Calculated properties

| Compound | Space group | Functional | Result | lab value |
|---|---|---|---|---|
| hexagonal dicesium telluride | P6$_{3}$/mmc | hybrid DFT (HSE06) | calculated min. direct gap 2.57 eV | Cs2Te (Pnma): band gap 3.3 eV |
| orthorhombic LiCaSb | Pnma | hybrid DFT (HSE06) | calculated min. direct gap 1.21 eV | - |
| orthorhombic thallium monofluoride | Pbcm | hybrid DFT (HSE06) | calculated min. direct gap 4.49 eV; crystal density 7.34 g/cm3; ΔE vs. competing phases -176 meV per atom | density 8.36 g/cm³ (293 K) |
| orthorhombic cesium trichlorogermanate | Cmc2$_{1}$ | HSEsol | calculated min. direct gap 4.77 eV; crystal density 3.04 g/cm3; ΔE vs. competing phases 30 meV per atom | CsGeCl3 (hexagonal): density 3.15 g/cm³ (298 K) |
| monoclinic NaGa$_{2}$H$_{7}$ | P2$_{1}$/c | hybrid DFT (HSE06) | calculated min. direct gap 6.01 eV | - |
| monoclinic Rb$_{2}$PdS$_{3}$ | C2/c | hybrid DFT (HSE06) | calculated min. direct gap 1.98 eV | - |
| rhombohedral TlMgVO$_{4}$ | R3 | hybrid DFT (HSE06) | calculated min. direct gap 4.79 eV | - |
| KLiCdSe2 | P3m1 | hybrid DFT (HSE06) | calculated min. direct gap 2.09 eV | - |
| cubic tungsten(III) fluoride | Pm-3m | r2SCAN+U+rVV10 | calculated min. direct gap 3.93 eV | - |
| cubic Cs$_{2}$RbLuF$_{6}$ | Fm-3m | hybrid DFT (HSE06) | calculated min. direct gap 8.13 eV | - |
| KTl2TaSe4 | I-42m | hybrid DFT (HSE06) | calculated min. direct gap 2.90 eV | - |
| grumiplucite (Bi$_{2}$HgS$_{4}$) | - | hybrid DFT (HSE06) | calculated min. direct gap 1.90 eV | band gap 1.41 eV (powder, diffuse reflectance) |